formula & symmetry & case & method & remark & highest zone-center phonon [cm⁻¹] & experiment \\
\hline
half-Heusler MgCuSb & - & under biaxial strain of +3% in the (001) plane & LDA & without LO-TO splitting & 232 & - \\
Rb2TiO3 & Cmce & - & r2SCAN & without LO-TO splitting & 858 & - \\
zinc-blende Si0.5Ge0.5 & F-43m & - & LDA & without LO-TO splitting & 412 & Si0.5Ge0.5 (diamond-type random alloy, Fd-3m): highest zone-centre phonon = 490 cm⁻¹ (film, 300 K, Raman scattering) \\
LaNi2Ga & P63/mmc & - & HSE06 & without LO-TO splitting & 231 & - \\
K6InTe4Cl & P63mc & - & r2SCAN+rVV10 & without LO-TO splitting & 184 & - \\
Te & R-3 & - & HSE06 & without LO-TO splitting & 160 & Te (phase not stated): highest zone-centre phonon = 142 cm⁻¹ (single crystal, 300 K, transverse mode, E perpendicular to c, infrared reflectivity oscillator fit) \\
6H-SrMnO3 & - & - & r2SCAN+U & has imaginary modes; without LO-TO splitting & 818 & SrMnO3 (Pm-3m): highest zone-centre phonon = 508 cm⁻¹ (polycrystal, 95.8% dense, 80 K, Raman) \\
In2PbCl2Br2 & C2/m & - & rVV10 & without LO-TO splitting & 192 & - \\
AuBO2 & C2/c & - & r2SCAN+D3(BJ) & without LO-TO splitting & 1213 & - \\
ordered SnCdS0.5TeSe0.5 & Pm & in the unit cell of Sn2Ge2STe2Se & r2SCAN+rVV10 & without LO-TO splitting & 213 & - \\
NiTa2F12 & P-1 & - & rVV10 & without LO-TO splitting & 701 & - \\
L12 TaIr3 & Pm-3m & at 8 GPa & r2SCAN & without LO-TO splitting & 188 & - \\